Experiment gives Si (diamond cubic, Fd-3m) a band gap of 1.1 eV. With DFT-HSE06, we obtain for Si-XII (remark: doubtful: the gap is so narrow that the bands may be crossed or inverted) a theoretical band gap of 0.14 eV.
Calculations on TiRu2Ga (space group P4/mmm) with DFT-PBE yield a theoretical band gap of 0.00 eV.
With HSE06@PBE, we obtain for rhombohedral Ca$_2$PBr (space group R$\bar{3}$m) (in the unit cell of Ca$_2$PI) a theoretical band gap of 2.56 eV.
With DFT-HSE06, we obtain for orthorhombic CuNaCsI$_3$ (space group Cmcm) a theoretical band gap of 3.91 eV.
With DFT-r2SCAN, we obtain for cubic ZnPt$_2$Hf (space group Fm$\bar{3}$m) a theoretical band gap of 0.00 eV.
Calculations on cubic SnMnCo$_2$ (space group Fm$\bar{3}$m) with DFT-PBE yield a theoretical band gap of 0.00 eV.
Experiment gives AlTi (P4/mmm) a band gap of 0 eV (metallic, no gap). Calculations on trigonal AlTi (space group P$\bar{3}$m1) with DFT-PBE yield a theoretical band gap of 0.00 eV.
Calculations on cubic RhBiS (space group P2$_1$3) with DFT-HSE06 yield a theoretical band gap of 0.95 eV.
With GW (G0W0 from r²SCAN), we obtain for monoclinic NF$_8$Br (space group Cm) (start: r²SCAN) a theoretical band gap of 8.81 eV.
Calculations on K3Au3As2 (space group R-3m) with r²SCAN+rVV10 yield a theoretical band gap of 1.07 eV.
With DFT-HSE06, we obtain for tetragonal ThNI (space group P4/nmm) a theoretical band gap of 3.87 eV.
With DFT-r2SCAN, we obtain for cubic Fe$_3$MnN$_4$ (space group P$\bar{4}$3m) a theoretical band gap of 0.00 eV.
With DFT-HSE06, we obtain for cubic CsPbBr3 (space group Pm-3m) a theoretical band gap of 2.09 eV.
With r²SCAN+U, we obtain for monoclinic CrSO$_4$F (space group C2/c) a theoretical band gap of 3.11 eV.
Calculations on La6Si3Te14 (space group P3) with DFT-HSE06 yield a theoretical band gap of 1.35 eV.
Calculations on orthorhombic Sn$_3$La$_3$As$_2$ (space group Cmcm) with DFT-r2SCAN yield a theoretical band gap of 0.00 eV.
Measurements on unstrained InNaO2 (rhombohedral delafossite, R-3m) find a band gap of 3.9 eV (powder, diffuse reflectance spectroscopy). With PBE0@PBE, we obtain for rhombohedral InNaO$_2$ (space group R$\bar{3}$m) (ε_[0001] = +1%, uniaxial) a theoretical band gap of 4.16 eV.
With PBE0@PBE, we obtain for CaAl2Si2-type BaMg2As2 (space group P-3m1) a theoretical band gap of 2.38 eV.
Experimentally, NbNdBa2O6 (C2/m) has a band gap of 3.9 eV (nanostructure, UV-visible absorption). With DFT-HSE06, we obtain for monoclinic double perovskite NbNdBa$_2$O$_6$ (space group C2/m) (remark: 4f levels left out) a theoretical band gap of 4.64 eV.
Calculations on monoclinic PtZrS$_4$ (space group P2/m) (ε_[010] = -3%, uniaxial) with GW (G0W0 from PBE) yield a theoretical band gap of 1.21 eV.
Measurements on BaCu2GeS4 (P3121) find a band gap of 2.47 eV (powder). Calculations on BaCu2GeS4 (space group I-42m) with DFT-r2SCAN yield a theoretical band gap of 1.12 eV.
Calculations on tetragonal AlNaO$_2$ (space group I$\bar{4}$2d) with evGW0 yield a theoretical band gap of 7.95 eV.
As measured, FeSe2 (Pnnm) has a band gap of 0.9 eV. Calculations on marcasite-type FeSe$_2$ with DFT-HSE06 yield a theoretical band gap of 1.42 eV.
With r²SCAN+rVV10, we obtain for tetragonal La$_2$GeI$_2$ (space group P$\bar{4}$m2) a theoretical band gap of 0.00 eV.